According to SevenNet-l3i5 (machine-learned potential), UMo4C4 (I4/m) has a bulk modulus of 212 GPa.

At the r²SCAN level, Ta2Pd3 (I4/mmm) shows a bulk modulus of 206 GPa.

According to r²SCAN, CsAlH5As3O12 (Cc) has a bulk modulus of 41 GPa.

According to r²SCAN, La2Fe2Si2B (C2/m) has a bulk modulus of 74 GPa.

At the r²SCAN level, BaBiGaO4 (P2_1/m) shows a bulk modulus of 42 GPa.

At the r2SCAN+rVV10 level, Pt2SnS6 (C2/m) shows a bulk modulus of 45 GPa.

At the r2SCAN+rVV10 level, ZnBeTe2 (Pmn21) shows a bulk modulus of 56 GPa.

At the r²SCAN level, Na5SiP3 (P2_1/c) shows a bulk modulus of 33 GPa.

At the r2SCAN+U level, K2FeGeO4 (I-4) shows a bulk modulus of 64 GPa.

According to r²SCAN, CsCl-type CoSi (remark: doubtful: the cell is unstable against strain in DFT) has a bulk modulus of 219 GPa. In the lab, CoSi (P213) shows a bulk modulus of 207 GPa.

At the r2SCAN+rVV10 level, Sr2CoIrSi2 (P-4m2) shows a bulk modulus of 43 GPa.

At the r2SCAN+rVV10 level, Al7Te10 (R32) shows a bulk modulus of 24 GPa.